formula & space group & method & volume at 300 K [Å³/atom] & density at 300 K [g/cm³] & static bulk modulus [GPa] & bulk modulus at 0 K [GPa] & bulk modulus at 300 K [GPa] & heat capacity at constant pressure at 300 K [J/(mol K)] & measured \\
\hline
LaY7O12 & C2/c & r²SCAN & 15.47 & 5.11 & 145 & 142 & 141 & 412 & - \\
rhombohedral ordered Sn0.125Ge0.875Te & R3m & r²SCAN+rVV10 & 28.25 & 6.05 & 34 & 34 & 32 & 49.4 & - \\
trigonal Mg3Nb6O11 & P-3m1 & r²SCAN & 11.93 & 5.61 & 197 & 192 & 191 & 384 & volume 11.80 Å³/atom (diffraction) \\
Y3TaO7 & C2221 & r²SCAN & 13.39 & 6.31 & 142 & 140 & 138 & 218 & volume 13.17 Å³/atom (diffraction) \\
orthorhombic Ti2Pd3 & Cmcm & r²SCAN & 15.59 & 8.84 & 169 & 167 & 161 & 124.0 & volume 15.33 Å³/atom (diffraction) \\
sellaite (MgF2) & - & r²SCAN & 11.01 & 3.13 & 105 & 100 & 99 & 61.2 & volume 10.88 Å³/atom (diffraction), density 3.18 g/cm³ (Irtran 1), bulk modulus 99.57 GPa (rutile, polycrystal, 298 K, isothermal, ultrasonic pulse), heat capacity 61.6 J/(mol K) (298 K) \\
L12 TaIr3 & Pm-3m & r²SCAN & 14.90 & 21.11 & 350 & 347 & 342 & 97.6 & volume 14.70 Å³/atom (diffraction), density 20.6 g/cm³ (approximate) \\
rhombohedral Ti5Al2C3 & R-3m & r²SCAN & 13.27 & 4.12 & 158 & 154 & 153 & 193 & - \\
cubic Ru3Sn7 & Im-3m & r²SCAN & 20.95 & 8.99 & 120 & 118 & 115 & 247 & volume 20.46 Å³/atom (293 K, diffraction), bulk modulus 118.1 GPa (powder, synchrotron X-ray diffraction in a diamond anvil cell below 8 GPa) \\
chalcopyrite CuGaS2 & I-42d & r²SCAN & 18.79 & 4.36 & 86 & 84 & 82 & 90.8 & volume 18.72 Å³/atom (diffraction), density 4.35 g/cm³ (chalcopyrite), bulk modulus 94 GPa (chalcopyrite), heat capacity 89.2 J/(mol K) (single crystal) \\
ε-TaN & P-62m & r²SCAN & 11.44 & 14.15 & 325 & 320 & 317 & 36.4 & volume 11.34 Å³/atom (diffraction), density 14.3 g/cm³ (ε, hexagonal), bulk modulus 288 GPa (powder, synchrotron X-ray diffraction in a diamond anvil cell), heat capacity 41 J/(mol K) (ε, hexagonal) \\
rhombohedral ordered LiTa0.5Nb0.5O3 & R3 & r²SCAN & 10.72 & 5.95 & 124 & 118 & 115 & 96.5 & - \\